mercury cadmium telluride Hg3CdTe4 (P-43m, No. 215), temperature: 300, mass of: Hg, mass: 112.4; Boltzmann equation in r2SCAN, with Hg's mass set to 112.4 (remark: without scattering by electrons); b-axis lattice thermal conductivity at 300 K (BTE, r2SCAN) with the atomic mass of one element changed: 1.12 W/m-K; lattice thermal conductivity along the c axis at 300 K (BTE, r2SCAN, one element's mass modified): 1.12 W/m-K
ZnTe (F-43m), Cl on Te's site next to Cl on Te's site; hybrid DFT (HSE06) (remark: the host may rearrange around Cl_Te–Cl_Te(0); the host may rearrange around Cl_Te–Cl_Te(-2)); (0/2-) defect level above the top of the valence band: 2.15 eV; (0/2-) defect level below the bottom of the conduction band: 0.09 eV
barium tantalum niobium sulfide BaTaNbS6 (P3, No. 143); r2SCAN+rVV10; average Ba Bader charge: 1.57 e; average Ta Bader charge: 2.21 e; average Nb Bader charge: 2.04 e; average S Bader charge: -0.97 e
Mo-Ni-Zn compound MoNi6Zn (Pmm2, No. 25); DFT (r2SCAN); EFG Vzz (Mo): -2.37 ×10²¹ V/m²; asymmetry parameter of the electric field gradient at Mo: 0.61; modulus of the molybdenum nuclear quadrupole coupling e²Qq/h: 1.26 MHz; highest-frequency Mo NQR line: 0.356 MHz; EFG Vzz (Zn): 0.50 ×10²¹ V/m²; asymmetry parameter of the electric field gradient at Zn: 0.62
Al2 As1 P1 (R3m, No. 160), (0001) plane strained biaxially by +0.75%; DFT (r2SCAN); length of lattice vector a: 3.970 Å; length of lattice vector c: 19.24 Å; calculated density: 3.033 g/cm³; average nearest-neighbor distance ⟨dNN⟩: 2.399 Å; shortest P–neighbor distance in the first coordination shell: 2.372 Å; maximum first-shell P–neighbour separation r_max: 2.409 Å
Pt-Al compound PtAl8 (I4/mmm, No. 139); DFT (r2SCAN); electronic density of states at the Fermi level N(EF): 0.40 per eV per atom
Bi2NiScO6 (Pc); r2SCAN+U; bulk modulus B0: 140 GPa
Na2(HPO3F)2·5H2O (C2/c); r2SCAN+rVV10; EFG Vzz (F): 16.8 ×10²¹ V/m²; asymmetry parameter of the electric field gradient at F: 0.02
ZnAl2S4(100) covered by SrCl2(110), fit 2; r2SCAN+rVV10 with HSE06 band edges; Ev(SrCl2) - Ev(ZnAl2S4): -0.992 eV; Ec(SrCl2) - Ec(ZnAl2S4): 2.24 eV
Ag1 In1 Se1 Te1 (R3m, No. 160); DFT (PBEsol) (remark: without LO-TO splitting); ω_max(Γ): 228 1/cm
rock-salt ScS (Fm-3m), +1.2% uniaxial strain along [110]; DFT (LDA); volume per atom: 16.6 Å3/atom; vs lab value: unstrained ScS (Fm-3m): volume 17.23 Å³/atom (diffraction)
Au-Sn compound Au5Sn (P-1, No. 2); DFT (r2SCAN); calculated bandgap energy: 0.00 eV; vs lab value: Au5Sn (R32): band gap 0 eV (a metal, no gap)
Zr4AuZnC2 (P-6m2); DFT (r2SCAN); average volume of zirconium atoms by Bader partitioning: 14.0 Å³; average volume of gold atoms by Bader partitioning: 26.3 Å³; average volume of zinc atoms by Bader partitioning: 24.8 Å³; average volume of carbon atoms by Bader partitioning: 14.7 Å³
BaNb4O6(001) on top of SrHfO3(010); r2SCAN+rVV10; minimum atom–atom distance between film and substrate: 2.11 Å; interface dipole potential: -2.27 eV
Ag1 Rb1 S4 Sb2 (C2/c, No. 15); r2SCAN+rVV10; slope of Eg versus pressure: -81.1 meV/GPa; calculated dE_g/d ln V: 1.62 eV; calculated logarithmic volume derivative of the minimum direct bandgap: 1.60 eV; bulk modulus −V(∂P/∂V): 20.0 GPa
magnesium manganese aluminum sulfide MgMnAlS4 (Imma, No. 74); DFT (r2SCAN); phonon cut-off frequency ν_max: 413 1/cm
copper indium gallium sulfide Cu2InGaS4 (I-4, No. 82), (110) face, terminated by CuInS2 over S, from the bulk band edges; DFT (r2SCAN); surface ionization potential: 5.22 eV
PtSn3S8 (R-3m); r2SCAN+rVV10; per-atom electron population of the occupied Pt(5d) states: 8.2; mean energy of the filled platinum 5d states measured from the valence band edge: -3.99 eV; per-atom electron population of the occupied Sn(5s) states: 1.2; mean energy of the filled tin 5s states measured from the valence band edge: -7.75 eV; per-atom electron population of the occupied Sn(5p) states: 2.0; per-atom electron population of the occupied S(3p) states: 4.5
ZrMoN (P4/nmm), at 12 GPa; optB88-vdW; DOS near EF (about ±0.2 eV): 0.415 states/eV per atom
praseodymium cobalt arsenide PrCo2As2 (I4/mmm, No. 139); DFT (r2SCAN); heat of formation: -0.73 eV per atom
C11H10AuCl4N (P-1, No. 2); r2SCAN+rVV10; energy above the ground-state hull: 164 meV/atom; atomization energy per atom: 4.69 eV per atom; calculated density: 2.52 g/cm³; E_form (SOC): -0.174 eV per atom
Ca2 In1 N1 Sb1 (P4/mmm, No. 123); DFT (r2SCAN); per-atom electron population of the occupied In(5s) states: 1.4; indium 5s band centre (filled states only, Fermi level at zero): -5.25 eV; per-atom electron population of the occupied In(5p) states: 1.5; indium 5p band centre (filled states only, Fermi level at zero): -3.83 eV; per-atom electron population of the occupied Sb(5s) states: 1.7; antimony 5s band centre (filled states only, Fermi level at zero): -9.59 eV
Fe-Ni compound FeNi4 (I4/m, No. 87), (110) face, terminated by Ni over Ni and Fe; DFT (r2SCAN); specific surface energy: 2.67 J/m²
Ag2 Al1 Ga1 Te6 Zn2 (P1, No. 1); DFT (PBEsol) (remark: without LO-TO splitting); ω_max(Γ): 321 1/cm